Measured properties

According to lab measurements, SrTiO3 (perovskite, Pm-3m, Z = 1, 298 K) has a unit cell volume of 59.55 Å³.

In the laboratory, Cs2NaCrF6 (R-3m, hexagonal axes, 60 atoms per cell, diffraction) shows a unit cell volume of 1024 Å³.

According to lab measurements, TiSnSb (Fddd, Z = 16, diffraction) has a unit cell volume of 1035 Å³.

According to lab measurements, CsNbS2O9 (Pnma, 52 atoms per cell, diffraction) has a unit cell volume of 800.3 Å³.

According to lab measurements, BaSiNi2 (Pmmn, Z = 2, X-ray diffraction) has a unit cell volume of 160 Å³.

In the laboratory, PbGa2S4 (Fddd, Z = 32, XRD) shows a unit cell volume of 5130 Å³.

According to lab measurements, Rb2MoBr6 (cubic, Fm-3m, Z = 4) has a unit cell volume of 1158 Å³.

According to lab measurements, NaSmSe2 (NaFeO2 type, R-3m, hexagonal axes, Z = 3) has a unit cell volume of 318.1 Å³.